DFT results

With mBEEF, we obtain for Ti2GaGe3 (space group #38) ((001) plane strained biaxially by +2.4%) a cell volume per atom of 16.2 A^3/atom.
Calculations on SrMgPd2Ga2 (space group #164) with r2SCAN yield a principal component of the electric field gradient at the gallium site of 5.02 ×10²¹ V/m², a Ga quadrupolar asymmetry parameter ηQ of 0.00, a modulus of the gallium nuclear quadrupole coupling e²Qq/h of 20.8 MHz and a maximum gallium nuclear quadrupole resonance (NQR) frequency of 10.4 MHz.
With r²SCAN+rVV10, we obtain for Ga2S3 (space group Cmc21) (at 300 K) a median phonon group velocity (heat-carrying modes, minimum-κ direction) of 1.8 km s⁻¹ and a median relaxation time of heat-carrying phonons along the lowest-κ direction of 43 ps.
Calculations on ZnCN2 (space group R-3m) with LDA yield a cell volume per atom of 10.1 A^3/atom. In experiments on ZnCN2 (I-42d), the volume is 13.16 Å³/atom (293 K, diffraction).
With r²SCAN-L, we obtain for LiLu2RuO6 (space group #14) a magnetization M of 0.30 Bohr magnetons per atom.
Calculations on MnRuRhSi (space group #216) with r2SCAN yield an imaginary part of the dielectric constant due to interband transitions at 0.5 eV of 46, an imaginary part of the dielectric constant due to interband transitions at 0.75 eV of 25, an imaginary part of the dielectric constant due to interband transitions at 1 eV of 20, an imaginary part of the dielectric constant due to interband transitions at 1.25 eV of 24, an imaginary part of the dielectric constant due to interband transitions at 1.5 eV of 25 and an imaginary part of the dielectric constant due to interband transitions at 2 eV of 21.
Calculations on the (001) surface of TaW2 (space group Fmmm) with r²SCAN+rVV10 yield a surface formation energy of 3.56 J m-2.
With r²SCAN+rVV10 with HSE06 band edges, we obtain for a FeNi3(110) [Pm-3m] contact to germanium telluride (110) [Fm-3m] (remark: this method failed a lab check: a barrier's change between two metals on one substrate) a Schottky barrier Φn of 0.07 eV and a Schottky barrier Φp of 0.21 eV.
Calculations on MgNiSc6O12 (space group #148) with r2SCAN yield a magnetization M of 0.00 Bohr magnetons per atom.
Calculations on lanthanum on the barium site in Ba2OTe (space group #129) (site at 0.75 0.25 0, multiplicity 2, Wyckoff letter a) with r²SCAN+rVV10 with HSE06 band edges (remark: further charges may be stable) yield a (0/+1) charge transition level below the CBM of 0.02 eV.
With r²SCAN+U, we obtain for Cu2SnV3(PO4)6 (space group #1) a total ms (with SOC) of 3.00 μB per formula unit.
Calculations on Mg5In2Ga(100) (space group #139) (film thickness 8.9 Å) with PBEsol yield a surface formation energy of 0.68 J m-2.
With r2SCAN, we obtain for V3RuIr2 (space group P4/mmm) a closest V–Ru contact distance of 2.60 Å and a closest V–Ir contact distance of 2.64 Å.
With r²SCAN+rVV10, we obtain for MgIn2Te2Se2 (space group #5) a second-order elastic constant C44 of 22.8 GPa, a second-order elastic constant C55 of 9.1 GPa, a second-order elastic constant C66 of 21.1 GPa, a second-order elastic constant C15 of -1.0 GPa, a second-order elastic constant C25 of -0.4 GPa and a second-order elastic constant C35 of 0.6 GPa.
Calculations on MnCu3Fe6Al6 (space group #5) ((010) plane strained biaxially by +1%) with PBEsol yield a cell volume per atom of 11.7 A^3/atom.
Calculations on NiSiTe (space group #29) (T = 300 K) with r2SCAN yield a median free path of the heat carriers of 70 nm, a median vg (heat carriers) of 2.8 km s⁻¹ and a κ-weighted median phonon relaxation time of 21 ps.
With r²SCAN+U, we obtain for MnFe(PO4)2(100) (space group #31) (2 O termination above MnFeP2O4) a magnetization integrated within the sphere around each topmost Mn atom of 3.27 μB and a magnetization integrated within the sphere around each topmost Fe atom of 3.89 μB.
With r2SCAN, we obtain for a film of ScCu2Ga on InAlP2(001) a γ_int of 0.03 J m-2.
With HSE06, we obtain for TlCuRuCl6 (space group #4) a calculated band-gap energy of 1.41 eV.
With PET-MAD-S 1.6 (machine-learned potential), we obtain for YTlSSe (space group #187) a lowest optical phonon frequency at Γ (imaginary shown as negative) of 31.42 1/cm.
With PBEsol, we obtain for Al2ZrO5 (space group #63) a lowest optical phonon frequency at Γ (imaginary shown as negative) of 69.00 1/cm, an orientationally averaged electronic relative permittivity εr,∞ of 3.705 and a zero-frequency electronic refractive index (directional average) of 1.925.
Calculations on Zn3S2Te (space group #186) with Stillinger-Weber (force field) yield a lowest optical phonon frequency at Γ (imaginary shown as negative) of 35.61 1/cm.
With r²SCAN + SOC, we obtain for CrPd5Ag2 (space group #139) a magnetocrystalline anisotropy constant of -0.76 MJ/m³ and a magnetocrystalline anisotropy energy of -0.58 meV per magnetic atom.
With r2SCAN, we obtain for ordered HfIn0.5Al0.5 (space group #123) a reflectance at 450 nm of 45 %, a reflectance at 550 nm of 49 %, a reflectance at 633 nm of 47 % and a reflectance at 650 nm of 47 %.